Computed values

We ran DFT-PBEsol on YZr3N4 (space group Pm-3m) and found that its phonon-limited resistivity at 300 K along the best direction is 13.31 μΩ cm, its ratio of the highest to the lowest resistivity by direction is 1.00 and its resistivity at 300 K of a square wire 8 nm wide is 20.9 μΩ cm.
When H6 K2 Ni1 Ti1 (space group P-3m1, trigonal) (no spin) is calculated with r2SCAN+rVV10, the calculated band gap is 0.00 eV.
When cubic perovskite RbZnF3 (space group Pm-3m) (+1% biaxial strain in the (111) plane) is calculated with PW91, the electron effective mass is 0.42 electron masses.
When Be1 Br4 Ca1 (space group Cmcm, orthorhombic) is calculated with hybrid DFT (HSE06), the calculated least direct gap is 5.16 eV.
When body-centered cubic V (+1.5% uniaxial strain along [001]) is calculated with DFT-PBE, the volume is 13.5 Å³ per atom. Experimentally, unstrained V (Im-3m) has a volume of 13.83 Å³/atom (298 K, diffraction).
When Hf2 O5 Rb2 (space group C2/m, monoclinic) is calculated with hybrid DFT (HSE06), the calculated band gap is 5.13 eV.
When Ho1 O6 Ta1 Ti1 (space group Pna2_1, orthorhombic) is calculated with r2SCAN, of the electrons alone, at long wavelengths, the refractive index is 2.270 and the birefringence is 0.131.
When a sheet of brucite MgH2O2 (space group P-3m1, trigonal) (1 layer) is calculated with SevenNet-0+D3(BJ) (machine-learned potential), the cleavage energy is 0.49 J/m².
When B2 PdCu (space group Pm-3m, cubic) is calculated with DFT-PBE (remark: doubtful), the density of states within about 0.2 eV of the Fermi level is 0.664 states/eV per atom.
When Al2 Ta1 W1 (space group P4/mmm, tetragonal) (on the lattice of TiTaAl2) is calculated with DFT (LDA), the lowest optical phonon at the zone centre (negative if imaginary) is 77.64 cm⁻¹.
When Cu2 S1 (space group P42_12, tetragonal) is calculated with hybrid DFT (HSE06), the calculated band gap is 0.00 eV. Measurements on Cu2 S1 (phase not stated) find a band gap of 1.16 eV.
We ran r2SCAN+U on Mn2 Nb2 O9 (space group C2/m, monoclinic) and found that its magnetic moment is 0.00 μB per atom.
When CrSCl (space group Pmmn) is calculated with r2SCAN+rVV10 (remark: the magnetic order is undecided), the magnetic moment is 1.00 μB per atom.
We ran DFT (r2SCAN) on Ag2 Al1 Sc1 (space group Fm-3m, cubic) and found that its formation energy is -0.34 eV per atom.
When graphite (C) (space group P6_3/mmc, hexagonal) is calculated with rev-vdW-DF2, the bulk modulus is 160 GPa. As measured, it has a bulk modulus of 35.8 GPa (graphite, AB stacked, derived from measured elastic constants).
We ran a learned potential, Reuss's bound at 300 K, on a structure that the potential relaxed and DFT didn't on Ho1 Pd1 Pt4 (space group F-43m, cubic) and found that its Reuss bulk modulus at 300 K by a learned potential is 194.8 GPa.
When Cs2LuF5 (space group Amm2) is calculated with hybrid DFT (HSE06), the calculated band gap is 8.28 eV.
We ran r2SCAN+U on Ce1 Cu3 O12 Os4 (space group Im-3, cubic) and found that its volume is 10.7 Å³ per atom.
When fluorite CdF2 is calculated with DFT-PBEsol, the volume is 13.0 Å³ per atom. Experiment gives it a volume of 13.03 Å³/atom (diffraction).
When Bi1 Cs2 O6 Re1 (space group P-1, triclinic) is calculated with r2SCAN, of the electrons alone, at long wavelengths, the refractive index is 1.733 and the birefringence is 0.100.
We ran r2SCAN+U on Cr2 Cu1 Li1 O4 (space group P-3m1, trigonal) and found that its magnetic moment is 0.00 μB per atom.
We ran DFT-PBE on B3 BeS (-3% uniaxial strain along [111]) and found that its volume is 14.3 Å³ per atom.
We ran hybrid DFT (HSE06) on rutile SnO2 (+1.5% biaxial strain in the (001) plane) and found that its calculated band gap is 2.48 eV. As measured, SnO2 (P42/mnm) has a band gap of 3.5 eV (n-type electrode).
We ran DFT (r2SCAN) on I1 Sb1 Se1 (space group I4_1md, tetragonal) and found that its density is 5.11 g/cm³, its energy above competing phases is 37 meV/atom and its cohesive energy is 2.43 eV/atom. Experiment gives I1 Sb1 Se1 (Pnma) a density of 5.8 g/cm³ (single crystal).
When wurtzite LiF (space group P6_3mc, hexagonal) is calculated with DFT (r2SCAN), the density is 2.19 g/cm³, the energy above competing phases is 32 meV/atom and the cohesive energy is 4.37 eV/atom. Measurements on LiF (Fm-3m) find a density of 2.635 g/cm³ (298 K) and a cohesive energy of 4.35 eV per atom (single crystal).
We ran PBEsol+D3+SOC on antifluorite Rb2Se (space group Fm-3m, cubic) (at 2 GPa) and found that its electron effective mass is 0.31 electron masses.
We ran DFT-PBEsol on Na3TaS4 (space group P-43m) and found that its static dielectric constant is 3.2.
We ran DFT-PBEsol on Co2 Ga1 V1 (space group Fm-3m, cubic) and found that its largest atomic moment is 0.91 μB, its magnetisation is 0.51 T, its size of the spin polarisation at Fermi level is 96 % and its lead of parallel spins over the best other order is 61 meV per magnetic atom. When it is measured, the saturation moment per atom is 0.487 μB (L2_1).
We ran DFT (r2SCAN) on a neutral Sc antisite on the Sr site (Sc_Sr) in O6 Sc1 Sr2 V1 (space group I4/m, tetragonal) (30-atom cell) and found that its net spin moment of the cell is 1 μB and its largest spin moment on one atom is 0.561 μB.
When Fe3 Ni3 O8 (space group R-3m, rhombohedral) (double counting: fixed, kelvin: 1200) is calculated with PBEsol+DMFT at 1200 K with a fixed double counting, the magnetic ions' share of the states at the poorer edge of the gap by DMFT, taken as 0 if there is no gap or a wide band sets it is 0.0 %.
We ran DFT (r2SCAN) on Bi1 Ca1 Pt4 (space group F-43m, cubic) and found that its formation energy is -0.56 eV per atom.
When NaLaO2 (space group I41/amd) is calculated with DFT-PBEsol, the calculated band gap is 3.08 eV.